Task: estimate the r2SCAN result for 10^16 cm⁻³ Zn-doped CuGaO2 from growth at 1100 °C, Cu share 1 and anion share 1.
Answer: base-10 logarithm of the hole concentration per cm³ 20.16, log10 of the compensating charge density in cm⁻³ 16.17, log₁₀(solubility/cm⁻³) 20.92 and supersaturation Δμ -1.38 eV

Q: What does DFT-PBEsol give for rhombohedral Bi [R-3m]?
A: The V/N is 34.4 Å^3/atom.
Experimentally, it has a volume of 34.99 Å³/atom (4 K, diffraction).

Q: What does WC give for tetragonal BaS3 [P-421m] ((110) in-plane biaxial strain of -1%)?
A: The computed bandgap energy is 1.26 eV.
When BaS3 (P-421m) is measured, the optical gap is 2.6 eV (give or take 0.1, at room temperature, from a Tauc plot of transmittance, on a polycrystalline film).

Q: What does HSEsol give for orthorhombic In2AlP3 [Cmc21]?
A: The magnetic moment per atom is 0.00 Bohr magnetons per atom.

Q: What does DFT-HSE06 give for orthorhombic TaO2I [Cmcm]?
A: The computed smallest direct band-gap energy E_g,dir is 1.88 eV.

Task: estimate the DFT-r2SCAN result for orthorhombic Zn2GaAlTe4 [Ama2].
Answer: V/N 30.3 Å^3/atom

Q: What does anisotropic Eliashberg theory in PBEsol give for LiCuBe2 [Fm-3m]?
A: The superconducting transition temperature from anisotropic Eliashberg theory is 1.5 K.

Q: What does DFT-PBEsol give for trigonal Pd2AuCuSn [P3m1]?
A: The lowest optical phonon frequency at Γ (imaginary shown as negative) is 68.60 cm-1.